When (NH4)3P3O6N3H3·H2O [P21, monoclinic] is calculated with r2SCAN+rVV10 shifted to the HSE06 gap, the zero-frequency electronic refractive index is 1.57, the optical dielectric constant is 2.46, the refractive index at 589 nm is 1.58, the birefringence Δn at long wavelengths is 0.011, the Δn(589 nm) is 0.011 and the Abbe's number is 74.

We ran r2SCAN+rVV10 shifted to the HSE06 gap on Tl4Dy3ScS8 [R-3m, rhombohedral] and found that its zero-frequency electronic refractive index is 2.63, its optical dielectric constant is 6.92, its refractive index at 589 nm is 2.83, its birefringence Δn at long wavelengths is 0.094, its Δn(589 nm) is 0.121 and its threshold energy for direct absorption of 1 per micrometer is 3.00 eV.

We ran r2SCAN shifted to the HSE06 gap on CuCd2(PO4)2 [P-1] and found that its zero-frequency electronic refractive index is 1.71, its optical dielectric constant is 2.92, its refractive index at 589 nm is 1.73, its birefringence Δn at long wavelengths is 0.097, its Δn(589 nm) is 0.111 and its Abbe's number is 46.

We ran r2SCAN+rVV10 shifted to the HSE06 gap on Ba4SnS5 [I4] and found that its zero-frequency electronic refractive index is 2.31, its optical dielectric constant is 5.33, its refractive index at 589 nm is 2.47, its birefringence Δn at long wavelengths is 0.027, its Δn(589 nm) is 0.008 and its threshold energy for direct absorption of 1 per micrometer is 3.16 eV.

When In4SeS3 [Pmn21, orthorhombic] is calculated with r2SCAN+rVV10 shifted to the HSE06 gap, the zero-frequency electronic refractive index is 2.60, the optical dielectric constant is 6.75, the refractive index at 589 nm is 3.15, the birefringence Δn at long wavelengths is 0.171, the Δn(589 nm) is 0.834 and the threshold energy for direct absorption of 1 per micrometer is 1.95 eV.

When BaCe2ZnS5 [I4/mcm, tetragonal] is calculated with r2SCAN shifted to the HSE06 gap, the zero-frequency electronic refractive index is 2.38, the optical dielectric constant is 5.65, the refractive index at 589 nm is 2.52, the birefringence Δn at long wavelengths is 0.071, the Δn(589 nm) is 0.168 and the threshold energy for direct absorption of 1 per micrometer is 2.28 eV.

We ran r2SCAN shifted to the HSE06 gap on Pb4Cu(SO4)2(OH)6 [P-1, triclinic] and found that its zero-frequency electronic refractive index is 1.80, its optical dielectric constant is 3.24, its refractive index at 589 nm is 1.82, its birefringence Δn at long wavelengths is 0.027, its Δn(589 nm) is 0.030 and its Abbe's number is 48. In the lab, it shows a refractive index of 1.909 (chenite, single crystal, at 589 nm, middle principal value).

We ran r2SCAN+rVV10 shifted to the HSE06 gap on AgAl3As2Te2 [P-4m2, tetragonal] and found that its zero-frequency electronic refractive index is 2.79, its optical dielectric constant is 7.80, its refractive index at 589 nm is 3.12, its birefringence Δn at long wavelengths is 0.075, its Δn(589 nm) is 0.055 and its threshold energy for direct absorption of 1 per micrometer is 2.03 eV.

We ran r2SCAN+U shifted to the HSE06 gap on Ni17O4(AsO6)2(AsO4)4 [P2/m, monoclinic] and found that its zero-frequency electronic refractive index is 1.98, its optical dielectric constant is 3.92, its refractive index at 589 nm is 2.02, its birefringence Δn at long wavelengths is 0.021, its Δn(589 nm) is 0.021 and its Abbe's number is 33.

We ran r2SCAN+rVV10 shifted to the HSE06 gap on Cs3Ce2PuTe6 [C2/m, monoclinic] and found that its zero-frequency electronic refractive index is 2.24, its optical dielectric constant is 5.00, its refractive index at 589 nm is 2.37, its birefringence Δn at long wavelengths is 0.118, its Δn(589 nm) is 0.182 and its threshold energy for direct absorption of 1 per micrometer is 2.23 eV.

We ran r2SCAN+rVV10 shifted to the HSE06 gap on Y3ScO4Br4 [Amm2, orthorhombic] and found that its zero-frequency electronic refractive index is 1.99, its optical dielectric constant is 3.97, its refractive index at 589 nm is 2.03, its birefringence Δn at long wavelengths is 0.109, its Δn(589 nm) is 0.118 and its Abbe's number is 35.

We ran r2SCAN+rVV10 shifted to the HSE06 gap on rock-salt RbBr and found that its zero-frequency electronic refractive index is 1.60, its optical dielectric constant is 2.56, its refractive index at 589 nm is 1.62, its Abbe's number is 39, its threshold energy for direct absorption of 1 per micrometer is 5.54 eV and its calculated absorption onset relative to the band gap is 0.01 eV. In the lab, it shows a refractive index of 1.553 (powder, at 589 nm, grain immersion in white light) and an electronic permittivity of 2.34 (square of refractive index).

We ran r2SCAN shifted to the HSE06 gap on La2CuPtO6 [P21/m] and found that its zero-frequency electronic refractive index is 2.54, its optical dielectric constant is 6.45, its refractive index at 589 nm is 2.83, its birefringence Δn at long wavelengths is 0.133, its Δn(589 nm) is 0.285 and its threshold energy for direct absorption of 1 per micrometer is 2.38 eV.

We ran r2SCAN+rVV10 shifted to the HSE06 gap on C10H16CuIN4S2 [C2/c, monoclinic] and found that its zero-frequency electronic refractive index is 1.81, its optical dielectric constant is 3.28, its refractive index at 589 nm is 1.86, its birefringence Δn at long wavelengths is 0.286, its Δn(589 nm) is 0.332 and its Abbe's number is 21.

When C12H10Na2O6P2 [C2/c, monoclinic] is calculated with r2SCAN+rVV10 shifted to the HSE06 gap, the zero-frequency electronic refractive index is 1.79, the optical dielectric constant is 3.22, the refractive index at 589 nm is 1.86, the birefringence Δn at long wavelengths is 0.370, the Δn(589 nm) is 0.466 and the Abbe's number is 15.

When La2MgTe4 [I-42d] is calculated with r2SCAN+rVV10 shifted to the HSE06 gap, the zero-frequency electronic refractive index is 3.15, the optical dielectric constant is 9.91, the refractive index at 589 nm is 3.89, the birefringence Δn at long wavelengths is 0.006, the Δn(589 nm) is 0.070 and the threshold energy for direct absorption of 1 per micrometer is 1.78 eV.

We ran r2SCAN+rVV10 shifted to the HSE06 gap on Rb2Zn2Se2S [C2/m, monoclinic] and found that its zero-frequency electronic refractive index is 2.16, its optical dielectric constant is 4.69, its refractive index at 589 nm is 2.28, its birefringence Δn at long wavelengths is 0.074, its Δn(589 nm) is 0.106 and its Abbe's number is 13.

We ran r2SCAN+rVV10 shifted to the HSE06 gap on C10H16N4O5 [C2/c, monoclinic] and found that its zero-frequency electronic refractive index is 1.63, its optical dielectric constant is 2.66, its refractive index at 589 nm is 1.65, its birefringence Δn at long wavelengths is 0.197, its Δn(589 nm) is 0.211 and its Abbe's number is 40.

When MgSi2B12 [Pnma, orthorhombic] is calculated with r2SCAN shifted to the HSE06 gap, the zero-frequency electronic refractive index is 2.79, the optical dielectric constant is 7.78, the refractive index at 589 nm is 2.94, the birefringence Δn at long wavelengths is 0.016, the Δn(589 nm) is 0.026 and the threshold energy for direct absorption of 1 per micrometer is 3.11 eV.

We ran r2SCAN+U shifted to the HSE06 gap on RbK2UF6 [R3, rhombohedral] and found that its zero-frequency electronic refractive index is 1.46, its optical dielectric constant is 2.12, its refractive index at 589 nm is 1.48, its birefringence Δn at long wavelengths is 0.003, its Δn(589 nm) is 0.007 and its threshold energy for direct absorption of 1 per micrometer is 3.34 eV.

When Tm2Si2O7 [P-1] is calculated with r2SCAN shifted to the HSE06 gap, the zero-frequency electronic refractive index is 1.76, the optical dielectric constant is 3.11, the refractive index at 589 nm is 1.78, the birefringence Δn at long wavelengths is 0.028, the Δn(589 nm) is 0.029 and the Abbe's number is 68.

We ran r2SCAN+rVV10 shifted to the HSE06 gap on NaSr2SbO [P4/mmm, tetragonal] and found that its zero-frequency electronic refractive index is 2.63, its optical dielectric constant is 6.89, its refractive index at 589 nm is 2.82, its birefringence Δn at long wavelengths is 0.199, its Δn(589 nm) is 0.122 and its threshold energy for direct absorption of 1 per micrometer is 1.07 eV.

We ran r2SCAN shifted to the HSE06 gap+SOC on CdAt2 [P-3m1, trigonal] and found that its zero-frequency electronic refractive index is 2.63, its optical dielectric constant is 6.90, its refractive index at 589 nm is 3.03, its birefringence Δn at long wavelengths is 0.046, its Δn(589 nm) is 0.011 and its threshold energy for direct absorption of 1 per micrometer is 1.59 eV.

We ran r2SCAN shifted to the HSE06 gap+SOC on K2CeUO6 [Fm-3m, cubic] and found that its zero-frequency electronic refractive index is 2.01, its optical dielectric constant is 4.05, its refractive index at 589 nm is 2.09, its Abbe's number is 18, its threshold energy for direct absorption of 1 per micrometer is 3.79 eV and its calculated absorption onset relative to the band gap is 0.48 eV.